Comparing methods with experiment: formation energy

CrP (Pnma). Experiment gives -106.7 kJ/mol, or -0.5529 eV/atom (formation enthalpy, 298 K), -124 kJ/mol, or -0.643 eV per atom (formation enthalpy, at 298 K, by chemical transport) and -124.2 kJ/mol, or -0.6434 eV/atom (formation enthalpy, 298.15 K, chemical vapour transport equilibria). Calculations give -0.571 eV/atom with r2SCAN meta-GGA and -0.585 eV/atom with r²SCAN+rVV10.

rock-salt HfC (Fm-3m). Measurements give -209.7 kJ/mol, or -1.087 eV/atom (formation enthalpy, fcc), -230.3 kJ/mol, or -1.193 eV/atom (formation enthalpy, B1, 298 K) and -218.8 kJ/mol, or -1.134 eV/atom (formation enthalpy). Calculations give -1.028 eV/atom with HSE06 hybrid DFT, -1.002 eV/atom with SevenNet-0 (machine-learned potential), -1.007 eV/atom with DFT (PBEsol), -1.007 eV/atom with rMS-RPBEl and -1.025 eV/atom with PBE0.

urea (CH4ON2). In the lab it is -333.4 kJ/mol, or -0.4319 eV/atom (formation enthalpy, 298.15 K, oxygen-bomb combustion calorimetry). Calculations give -0.547 eV/atom with r2SCAN meta-GGA, -0.46 eV/atom with the RPA on formation and cohesion (on r²SCAN's orbitals), -0.572 eV/atom with r²SCAN+rVV10 and -0.524 eV/atom with DFT (PBE).

Sr(NO3)2 (Pa-3). Experiment gives -975.9 kJ/mol, or -1.124 eV/atom (formation enthalpy, 298 K). Calculations give -1.089 eV/atom with PBE0, -1.233 eV/atom with DFT (PBEsol), -1.171 eV/atom with r2SCAN meta-GGA, -1.107 eV/atom with DFT (PBE) and -1.494 eV/atom with DFT-LDA.

Cu3(PO4)2 (P-1). Experiment gives -2231.4 kJ/mol, or -1.779 eV/atom (formation enthalpy, 298 K). Calculations give -1.772 eV/atom with r²SCAN+U, -1.707 eV/atom with r²SCAN+rVV10 and -1.668 eV/atom with r2SCAN meta-GGA.

orthorhombic RbBF4. Measurements give -1880 kJ/mol, or -3.247 eV/atom (formation enthalpy, 298.15 K, National Bureau of Standards critical evaluation of thermochemical measurements). Calculations give -3.176 eV/atom with HSE06 hybrid DFT.

elpasolite Cs2NaGdCl6. Experiment gives -2380 kJ/mol, or -2.467 eV/atom (formation enthalpy, ideal cryolite (elpasolite), cubic, single crystal, 298 K, solution calorimetry with thermochemical cycle). Calculations give -2.184 eV/atom with DFT (PBE), -2.455 eV/atom with r2SCAN meta-GGA, -2.518 eV/atom with r²SCAN+rVV10 and -2.529 eV/atom with PBE+U.

CsUF6 (R-3). Measurements give -2739 kJ/mol, or -3.549 eV/atom (formation enthalpy, 298.15 K, solution calorimetry). Calculations give -3.74 eV/atom with r²SCAN+rVV10, -3.433 eV/atom with DFT (PBEsol), -3.739 eV/atom with HSE06 hybrid DFT, -3.73 eV/atom with r2SCAN meta-GGA and -3.681 eV/atom with r²SCAN+U.

NiAs-type TiSb (P63/mmc). Experiment gives -127 kJ/mol, or -0.656 eV per atom (formation enthalpy, at 298 K, by direct synthesis calorimetry), -140.6 kJ/mol, or -0.7286 eV/atom (formation enthalpy, combustion calorimetry) and -126.6 kJ/mol, or -0.6561 eV/atom (formation enthalpy, powder, 298 K, high-temperature direct synthesis calorimetry). Calculations give -0.469 eV/atom with DFT (PBE), -0.506 eV/atom with DFT (PBEsol), -0.568 eV/atom with r2SCAN meta-GGA, -0.575 eV/atom with rSCAN and -0.523 eV/atom with DFT-LDA.

PaCl4 (I41/amd). Experiment gives -1043.1 kJ/mol, or -2.1622 eV/atom (formation enthalpy, 298 K), -1045 kJ/mol, or -2.166 eV/atom (formation enthalpy, 298 K) and -1044 kJ/mol, or -2.164 eV/atom (formation enthalpy, 298 K). Calculations give -2.295 eV/atom with r²SCAN+rVV10 and -2.242 eV/atom with r2SCAN meta-GGA.

ZnI2 (I41/acd). Experiment gives -208.2 kJ/mol, or -0.7193 eV/atom (formation enthalpy, tetragonal, 298 K). Calculations give -0.673 eV/atom with r²SCAN+rVV10.

ThSi2 (I41/amd). Experiment gives -166.8 kJ/mol, or -0.5763 eV/atom (formation enthalpy, 298 K, direct synthesis calorimetry), -167 kJ/mol, or -0.576 eV per atom (formation enthalpy, by direct synthesis calorimetry) and -42 kcal/mol, or -0.607 eV/atom (formation enthalpy, Cc (tetragonal, α), 298 K). Calculations give -0.614 eV/atom with r2SCAN meta-GGA, -0.658 eV/atom with DFT-LDA, -0.612 eV/atom with DFT (PBE), -0.615 eV/atom with PET-OMat-S (machine-learned potential) and -0.676 eV/atom with DFT (PBEsol).

PbC2O4 (P-1). Experiment gives -851.4 kJ/mol, or -1.261 eV/atom (formation enthalpy, 298 K). Calculations give -1.32 eV/atom with r²SCAN+rVV10, -1.325 eV/atom with rev-vdW-DF2 and -1.35 eV/atom with DFT-LDA.

orthorhombic SiS2. In the lab it is -250 kJ/mol, or -0.88 eV/atom (formation enthalpy, 298 K, thermochemical tables) and -250.6 kJ/mol, or -0.8658 eV/atom (formation enthalpy, 298 K). Calculations give -0.665 eV/atom with DFT (PBEsol), -0.748 eV/atom with DFT-LDA, -0.761 eV/atom with HSE06 hybrid DFT, -0.765 eV/atom with PBE0 and -0.759 eV/atom with r2SCAN meta-GGA.

AlB2-type VB2. Measurements give -203.67 kJ/mol, or -0.70363 eV/atom (formation enthalpy, 298 K), -203.9 kJ/mol, or -0.7044 eV/atom (formation enthalpy, hexagonal) and -203.8 kJ/mol, or -0.7041 eV/atom (formation enthalpy, 298.15 K). Calculations give -0.744 eV/atom with DFT (PBE), -0.808 eV/atom with DFT-LDA, -0.774 eV/atom with r2SCAN meta-GGA, -0.811 eV/atom with HSE06 hybrid DFT and -0.798 eV/atom with DFT (PBEsol).

thiourea phase V (CH4N2S). In the lab it is -89.07 kJ/mol, or -0.1154 eV/atom (formation enthalpy, compiled from the NIST WebBook). Calculations give -0.256 eV/atom with r²SCAN+rVV10.